Simulation summary

Y2Zn17 (#166) was studied in r2SCAN, where its plasma energy ħω_p equals 4.30 eV, its vF,rms equals 7.37 ×10⁵ m/s, its product of resistivity and mean free path equals 20.4 ×10⁻¹⁶ Ω m², its plasma frequency along the direction where it is lowest equals 4.26 eV, its maximum plasma energy ħω_p equals 4.40 eV and its ρλ along the most favorable axis equals 20.1 ×10⁻¹⁶ Ω m².
Within r2SCAN+rVV10, Pt2TeSe3 (C2/m) is found to have an elastic modulus c46 of -17.1 GPa.
Within r2SCAN+rVV10 with HSE06 band edges, F-43m GaP(110) on Pmc21 ScAlN2(110) [wurtzite (10-10)] is found to have an Ev(GaP) - Ev(ScAlN2) of 1.45 eV and an Ec(GaP) - Ec(ScAlN2) of -0.55 eV.
TiSe (#62) (-3.6% biaxial strain in the (001) plane) was studied in LDA, where its volume equals 16 Å³ per atom. In experiments on unstrained TiSe (Pnma), the volume is 17.56 Å³/atom (diffraction).
Within r2SCAN, CoAuTe2 (#166) is found to have a density of states at the Fermi energy including spin-orbit interaction of 0.28 per eV per atom.
Zr2TiNi2Pd2As4 (Pm) was studied in r2SCAN + spin-orbit coupling (remark: The undoped crystal's own electrons and holes change the coefficient by 10 μV/K or more up to 10²⁰ per cm³ at 300 K, up to 10²¹ at 600 K and up to 10²¹ at 900 K, and the second set's often at heavier doping and lower temperature too. Those values, of which some even have their sign reversed, hang on the overlap, and on giving electrons and holes the same relaxation time. r2SCAN can close a real gap. HSE06 gives these bands no gap), where its undoped Seebeck coefficient at 300 K equals -1 μV/K, its undoped Seebeck coefficient at 600 K equals -4 μV/K and its undoped Seebeck coefficient at 900 K equals -7 μV/K.
CN2OTe2 (P212121) was studied in HSE06+D3(BJ), where its photon energy at which the absorption coefficient reaches 10 μm⁻¹ equals 1.328 eV, its R at 589 nm equals 32.01 %, its n(589 nm) equals 3.052, its extinction coefficient k at 589 nm equals 1.240, its n(193 nm) equals 1.755 and its extinction coefficient k at 193 nm equals 0.940.
NiAl3 (#63) was studied in r2SCAN, where its density of electronic states at εF equals 0.29 per eV per atom.
K2HgO2 (#139) was studied in r2SCAN, where its total magnetic moment per atom equals 0.0 μB/atom.
Within r2SCAN+rVV10, Ca2CdAsP (#36) is found to have an electron DOS mass mde of 0.60 m₀, an effective density of states in the conduction band at 300 K of 1.2e+19 per cm³, an energy separation between the two lowest conduction bands of 0.00 eV, a hole eff. mass of 0.51 m₀, a valence band DOS mass of 0.65 m₀ and an effective valence band density of states (300 K) of 1.3e+19 per cm³.
Within r2SCAN, Nd2AlO3N (#107) (at 300 K) is found to have a frequency below which phonons contribute 50% of κL in 100 nm grains of 119 1/cm and a frequency below which phonons contribute 90% of κL in 100 nm grains of 461 1/cm.
Within HSE06, the Be_Ga-Ga_As associate in GaAs (remark: shallow levels aren't counted) is found to have a most positive stable net charge of 1 e and a most negative stable charge state of -2 e.